First-principles data

According to r²SCAN, the indium aluminum nitride InAlN2 (Pmc2_1, No. 26) (at 300 K) has a κL of 75 W/m-K, an isotopically pure lattice thermal conductivity of 76 W/m-K, a lattice thermal conductivity at a grain size of 100 nm of 22 W/m-K, a phonon thermal diffusivity Dph of 33 mm²/s, a CV/V of 2.25 MJ/(m³ K) and a mode-heat-capacity-weighted average anharmonic linewidth as a percentage of frequency of 0.38.
According to r²SCAN, the Y-Mg-Rh-Al compound YMgRh4Al2 (P4/mmm, No. 123) has a cell volume per atom of 15.2 Å3/atom.
According to r²SCAN, the Zr-W-Al compound Zr2WAl3 (R-3m, No. 166) has an average interband ε₂ between 800 and 2500 nm of 36.
According to HSE, the barium zirconium nitride BaZrN2 (P4/nmm, No. 129) has a computed direct gap Eg^dir of 2.10 eV, a ρ_calc of 5.88 g/cm3 and a signed distance to the hull of all other phases (positive above) of -135 meV/atom. Experiment gives it a smallest direct gap of 1.99 eV (298 K, diffuse reflectance).